First-principles data

Crystal; Space group; Case; Functional; Remark; Result; observed
AgCrRh2; P4/mmm, tetragonal; -; PET-OMat-S (machine-learned potential); -; formation energy from the elements 0.0 eV per atom; -
Li2SiO3; Cmc2_1, orthorhombic; +2.4% [010] uniaxial strain; HSE06@PBE; -; theoretical bandgap energy 7.0 eV; -
MoCo; Pnma; -; DFT (LDA); doubtful: it includes the strain energy of another functional's geometry; formation energy from the elements 0.1 eV per atom; -
Y3ScS4; Cmmm, orthorhombic; -; DFT (r2SCAN); -; "N_4d(EF) of Y in states/(eV·Y atom) 0.67; N_3d(EF) of Sc in states/(eV·Sc atom) 1.07; N_3p(EF) of S in states/(eV·S atom) 0.074"; -
baddeleyite-type NbNO; P2_1/c, monoclinic; +1% equibiaxial strain in (010); DFT (PBEsol); without LO-TO splitting; ω_max(Γ) 788 cm-1; -
orthorhombic SiP; -; free carriers (electrons); HSE06+SOC; -; "maximum PF/τ at 300 K 26 ×10¹⁰ W/(m K² s); maximum PF/τ at 600 K 62 ×10¹⁰ W/(m K² s); maximum PF/τ at 900 K 93 ×10¹⁰ W/(m K² s)"; -
C38H32As2; C2, monoclinic; -; r2SCAN+rVV10; -; formation energy from the elements 0.0 eV per atom; -
Al2HfO5; Cmcm; -; DFT (r2SCAN); has imaginary modes; "largest imaginary phonon frequency -113 cm-1; highest phonon frequency ω_max 932 cm-1; highest zone-centre LO frequency 932 cm-1"; -
Y3NiZn3Ge2; P-62m, hexagonal; -; DFT (r2SCAN); -; "CIELAB lightness L* 77; CIELAB a* -2; CIE b* 5; C*ab 5"; -
Tl2MgCoF6; Fm-3m; -; r2SCAN+U shifted to the HSE06 gap; -; "zero-frequency electronic refractive index 1.77; ion-clamped dielectric constant 3.15; refractive index at 589 nm 1.80; Abbe's number 39; photon energy hν at the 1 per micron onset of direct absorption 5.57 eV; theoretical absorption threshold measured from the band-gap energy 0.57 eV"; -
BaLaBi2S6; P2_1/c, monoclinic; -; r2SCAN+rVV10; -; elastic constant C46 1.3 GPa; -
Ba4Sn2F; I4/mmm, tetragonal; 119Sn Mössbauer spectroscopy; DFT (r2SCAN); -; "Sn Mössbauer shift δ (w.r.t. CaSnO3 or SnO2) 1.98 mm/s; quadrupolar splitting for Sn 0.22 mm/s; electric field gradient Vzz at Sn -2.69 ×10²¹ V/m²; ηQ(Sn) 0.00"; -
YPdGa; Pnma; -; DFT (r2SCAN); -; formation energy from the elements -0.9 eV per atom; -
Sr3Cu2O5; Immm, orthorhombic; -; DFT (r2SCAN); -; "lattice parameter along the a axis 3.490 Å; lattice constant b 3.927 Å; lattice parameter c 20.46 Å; mass density 5.565 g/cm^3; mean NN distance 2.135 Å"; -
CsO; Cmce, orthorhombic; +1.5% [010] uniaxial strain; DFT (r2SCAN); -; low-frequency dielectric constant 9; -
InAl3As4; P-43m; Si on Al's site; r2SCAN with HSE06 band edges; further charges may be stable; "(-/+) charge transition level above the VBM 2.02 eV; (-/+) charge transition level below the CBM 0.16 eV"; -
Ca2SSe; R-3m; -1.5% uniaxial strain along [0001]; DFT (PBEsol); -; "E_strain 1.301 meV atom⁻¹; stress along the uniaxial loading direction (positive for tension) -1.141 GPa"; -
Ba6Ni3ScHfOsO18; R3m; (01-18) surface; DFT (r2SCAN); may be polar; surface energy σ 1.4 J/m2; -
Sr2V(BO3)2; R-3m, rhombohedral; -; r2SCAN+U; -; "magnitude of e²qQ/h at the V site 0.645 MHz; highest-frequency V NQR line 0.138 MHz; electric field gradient Vzz at B 2.77 ×10²¹ V/m²; ηQ(B) 0.00; magnitude of e²qQ/h at the B site 2.72 MHz; highest-frequency B NQR line 1.36 MHz"; -
β-W; -; Si substitutional (12-fold site), on 1 of 32 sublattice sites; vdW-DF3-opt2; -; density of states N(E) averaged over approximately EF ± 0.4 eV 0.502 states/eV per atom; -
Hf2Ta2PdSe; P4/nmm, tetragonal; -; rev-vdW-DF2; -; formation energy from the elements -0.5 eV per atom; -
MnPtO4; I4_1md, tetragonal; -; r2SCAN+U; -; "n-type DOS effective mass 0.59 mₑ; effective density of states in the conduction band at 300 K 1.1e+19 cm^-3; energy offset of the next same-spin conduction band 0.50 eV; hole effective mass 2.6 mₑ; hole DOS effective mass 3.5 mₑ; effective valence band density of states (300 K) 1.6e+20 cm^-3"; -
Zr3Co3GaSi2(1 0 1) surface; Pnma, orthorhombic; -; DFT (r2SCAN); -; surface energy σ 1.8 J/m2; -
hexagonal La2O3; P-3m1; Y on La's site next to a vacancy of O; DFT (r2SCAN); -; "minimum computed energy of the pair at 3.68 Å relative to the pair at its shortest separation (total charge +2) 0.27 eV; minimum computed energy of the pair at 4.59 Å relative to the pair at its shortest separation (total charge +2) 0.42 eV; minimum computed energy of the pair at 4.64 Å relative to the pair at its shortest separation (total charge +2) 0.39 eV; minimum computed energy of the pair at 5.39 Å relative to the pair at its shortest separation (total charge +2) 0.30 eV"; -
CdHfF6; Fm-3m, cubic; -; DD-RSH-CAM; -; theoretical bandgap energy 12.7 eV; -
hexagonal antiperovskite Ba3SbN; P63/mmc; La on Ba's site; r2SCAN+rVV10 with HSE06 band edges; further charges may be stable; (0/+) charge transition level below the CBM 0.01 eV; -
Nb2N; P42/mnm; -; DFT (PBEsol); -; lowest optical phonon frequency at Γ (imaginary shown as negative) -74.04 cm-1; -
Mg3Au3Al2; P6_3/mcm, hexagonal; -; DFT (r2SCAN); -; "magnitude of e²qQ/h at the Al site 3.90 MHz; highest-frequency Al NQR line 1.17 MHz"; -
C4N6; Cmce, orthorhombic; -; r2SCAN+rVV10; -; cell volume per atom 13 Å3/atom; volume 14.21 Å³/atom (150 K, diffraction)
Ti2CrIr2NiAl2; P-4m2, tetragonal; -; DFT (PBEsol); -; cell volume per atom 13 Å3/atom; -
cubic diamond (C); -; defect pair of H in an interstitial position and a N substitutional; hybrid DFT (HSE06); -; "association energy (Fermi energy at the valence band edge, > 0 is attractive) -0.22 eV; association energy (Fermi energy at mid-gap, > 0 is attractive) 3.16 eV; association energy (Fermi energy at the conduction band edge, > 0 is attractive) 1.85 eV; association energy (neutral pair from neutral constituents, > 0 is attractive) 3.94 eV"; -
HgTeI; C2/m, monoclinic; -; r2SCAN+rVV10; -; average electron effective mass 0.20 mₑ; -